AlGaSe₃TeZn (space group P1) by WC => computed energy gap 1.52 eV
Ca2Ta2O7 (space group Fd-3m), -3% uniaxial strain along [111] by MS0 => computed energy gap 2.49 eV
CaScCu2Pb2 (space group P-3m1), +0.5% biaxial strain in the (0001) plane by GGA-PBEsol => computed energy gap 0.00 eV
SeSiY₂ (space group R3̄m) by GGA-PBEsol => computed energy gap 0.00 eV
RbMn(SO4)2 (space group C2/m) by HSE => computed energy gap 3.06 eV
GaLi₂Se₄Tl (space group Aem2) by r²SCAN => computed energy gap 1.13 eV
Cl₃Rb (space group Pnma) by HSE => computed energy gap 3.96 eV
Ge₅Se₃Sn₂Te₄ (space group Cm), biaxially strained by +3% in the (100) plane by vdW-DF-cx => computed energy gap 0.24 eV
SiC (space group P3m1), +2% biaxial strain in the (11-20) plane, other dimensions held by GW (G0W0 from r2SCAN) => computed energy gap 2.63 eV [measured: unstrained SiC (4H, P63mc): band gap = 3.23 eV (approximate)]
Ba₄BiO₁₀Sb₃ (space group P1) by HISS => computed energy gap 3.12 eV
rhombohedral zinc thioindate by HSE => computed energy gap 1.10 eV [measured: band gap = 2.86 eV (single crystal, optical absorption at room temperature)]
Zr2Ni2Pd (space group P4/mbm) by r²SCAN => computed energy gap 0.00 eV